Computed values

Crystal; Symmetry; System; Method; Remark; Result; experiment
Zn0.1875Cd0.8125Se/Cd0.8125Mg0.1875S0.875Se0.125 heterojunction on a (001) InP substrate; -; -; HSE06 + SOC; -; "electron barrier from the first layer into the second 0.220 eV; hole barrier from the first layer into the second 0.638 eV; calculated first layer's gap 1.46 eV; calculated second layer's gap 2.32 eV"; -
Sr2Al3 intermetallic; Fdd2; -; PET-OMAD-S (machine-learned potential); -; "shear modulus (Hill average) 22.00 GPa; Young's modulus (Hill average) 54.90 GPa; Poisson's ratio (Hill average) 0.248; longitudinal speed of sound in a polycrystal 4.575 km/s; transverse speed of sound in a polycrystal 2.650 km/s; elastic Debye temperature 291.3 K"; -
D03 triiron aluminide; -; lithium-for-aluminum substitution (Li_Al), on 1 of 8 sublattice sites; EV93; -; "density of states within about 0.4 eV of the Fermi level 0.856 states/eV per atom; spin polarisation near the Fermi level -42.83 %; net spin moment of the cell 50.16 μB; largest spin moment on one atom 2.388 μB"; -
Fr2CoF5; Pmmm; -; r²SCAN+U; -; "mean Bader basin volume (Fr) 38.3 Å³; mean Bader basin volume (Co) 7.3 Å³; mean Bader basin volume (F) 15.3 Å³"; -
Cs2ReFBr5; I4mm; neutral Cs vacancy, 36-atom cell, from the pure elements; PBEsol; not the ground state; formation energy 3.8 eV; -
Ca(SCN)2·4H2O; P3221; -; r²SCAN+rVV10; -; "electrons per atom (filled shells, H 1s) 0.4; band centre from the valence band top (filled shells, H 1s) -7.45 eV; electrons per atom (filled shells, S 3p) 4.3; band centre from the valence band top (filled shells, S 3p) -1.72 eV"; -
wurtzite zinc telluride; P63mc; at 0.5 gigapascals; HSE06; -; calculated band gap 2.3 eV; ZnTe (P63mc): band gap 2.3 eV (nanostructure, micro-photoluminescence of single nanowires at room temperature)
PaSc2Os3 intermetallic; P-3m1; -; r2SCAN; -; "permittivity at 633 nm (ε1) 9.9; permittivity at 633 nm (ε2) 23"; -
PbO2; I4/m; -; CHGNet 0.3.0 (machine-learned potential); -; lowest optical phonon at the zone centre (negative if imaginary) 49.44 cm⁻¹; -
Ag6(PF6)F6; R-3; -; Meep, on r²SCAN; -; "wire-grid extinction ratio at 193 nm 5.3 dB; wire-grid transmittance at 193 nm 64 %"; -
C20H26O16Zn2; P-1; -; r²SCAN+rVV10; -; "elastic constant (C45) 3.9 GPa; elastic constant (C46) 8.2 GPa; elastic constant (C56) 1.5 GPa"; -
Ca2GeO4(010) (Pnma)/TiO2(112) (I41/amd) interface; -; -; r²SCAN+rVV10; -; "work of separation 1.30 J/m²; shortest distance across 1.87 Å; interface dipole -1.75 eV"; -